{"formula": "K (Im-3m, 2 atoms per cell)", "source": "lab-measured", "volume of the unit cell [Å³]": 151.7}
{"formula": "H8C6NO2F (P212121, Z = 4, 150 K, diffraction)", "source": "lab-measured", "volume of the unit cell [Å³]": 591.6}
{"formula": "CaCO3 (P6522, Z = 18, diffraction)", "source": "lab-measured", "volume of the unit cell [Å³]": 1165}
{"formula": "RuB2 (orthorhombic, Pmmn, Z = 2, powder XRD)", "source": "lab-measured", "volume of the unit cell [Å³]": 53.87}
{"formula": "ScSiAu (P-6m2, 6 atoms per cell, diffraction)", "source": "lab-measured", "volume of the unit cell [Å³]": 104.5}
{"formula": "SnSb (NaCl type, Fm-3m, 8 atoms per cell)", "source": "lab-measured", "volume of the unit cell [Å³]": 231.5}
{"formula": "FeS (mackinawite, P4/nmm, Z = 2)", "source": "lab-measured", "volume of the unit cell [Å³]": 68.25}
{"formula": "Fe3O4 (Fd-3m, 56 atoms per cell, diffraction)", "source": "lab-measured", "volume of the unit cell [Å³]": 587.4}
{"formula": "CrSb (NiAs type, P63/mmc, Z = 2, Cr-rich, alloy with 45.7 at.% Sb)", "source": "lab-measured", "volume of the unit cell [Å³]": 79.5}
{"formula": "NaBi2AuO5 (P-4b2, 36 atoms per cell, diffraction)", "source": "lab-measured", "volume of the unit cell [Å³]": 575.6}
{"formula": "Cu3SbS4 (I-42m, Z = 2, powder X-ray diffraction)", "source": "lab-measured", "volume of the unit cell [Å³]": 311.6}
{"formula": "AgIO4 (I41/a, Z = 4, diffraction)", "source": "lab-measured", "volume of the unit cell [Å³]": 348.3}
{"formula": "ThAl3 (hexagonal, P63/mmc, 8 atoms per cell)", "source": "lab-measured", "volume of the unit cell [Å³]": 168.2}
{"formula": "RbPO2F2 (Pnma, Z = 4, X-ray diffraction)", "source": "lab-measured", "volume of the unit cell [Å³]": 409.5}
{"formula": "Co2MnGe (Cu2MnAl type, Fm-3m, 16 atoms per cell)", "source": "lab-measured", "volume of the unit cell [Å³]": 189.5}
{"formula": "MoSi2 (tetragonal, I4/mmm, 6 atoms per cell)", "source": "lab-measured", "volume of the unit cell [Å³]": 79.87}
{"formula": "KAgO (I-4, 24 atoms per cell, diffraction)", "source": "lab-measured", "volume of the unit cell [Å³]": 536.2}
{"formula": "HoRuSi (orthorhombic Co2Si type, Pnma, Z = 4, 300 K, powder XRD)", "source": "lab-measured", "volume of the unit cell [Å³]": 209.4}
{"formula": "Nb (Im-3m, 2 atoms per cell, 293 K, X-ray diffraction)", "source": "lab-measured", "volume of the unit cell [Å³]": 35.94}
{"formula": "Li3Sb (Fm-3m, Z = 4)", "source": "lab-measured", "volume of the unit cell [Å³]": 284.4}
{"formula": "PtPb (anti-NiAs type, P63/mmc, Z = 2, 298 K)", "source": "lab-measured", "volume of the unit cell [Å³]": 85.84}
{"formula": "Y5Ir4Ge10 (Sc5Co4Si10 type, P4/mbm, 38 atoms per cell)", "source": "lab-measured", "volume of the unit cell [Å³]": 719.9}
{"formula": "Ba3SrSb2O9 (P-1, Z = 2, 298 K, diffraction)", "source": "lab-measured", "volume of the unit cell [Å³]": 488.1}
{"formula": "CsMnCl3 (R3m, hexagonal axes, 45 atoms per cell, diffraction)", "source": "lab-measured", "volume of the unit cell [Å³]": 1265}
{"formula": "Sm2CuO4 (tetragonal, I4/mmm, 14 atoms per cell)", "source": "lab-measured", "volume of the unit cell [Å³]": 182.4}
{"formula": "H6PdC4Br2N2 (P21/c, Z = 2, 173 K, diffraction)", "source": "lab-measured", "volume of the unit cell [Å³]": 443.8}
{"formula": "Na2Si2O5 (P21/c, 36 atoms per cell, diffraction)", "source": "lab-measured", "volume of the unit cell [Å³]": 471.2}
{"formula": "ScVO4 (I41/amd, 24 atoms per cell, powder X-ray diffraction)", "source": "lab-measured", "volume of the unit cell [Å³]": 284.5}
{"formula": "Ti2Zn (MoSi2 type, I4/mmm, 6 atoms per cell)", "source": "lab-measured", "volume of the unit cell [Å³]": 98.89}
{"formula": "YbOs2Si2 (I4/mmm, Z = 2)", "source": "lab-measured", "volume of the unit cell [Å³]": 162.9}
{"formula": "V3Si (cubic, Pm-3n, Z = 2)", "source": "lab-measured", "volume of the unit cell [Å³]": 105.5}
{"formula": "FeSb (NiAs type, P63/mmc, Z = 2, composition may deviate from nominal)", "source": "lab-measured", "volume of the unit cell [Å³]": 73.23}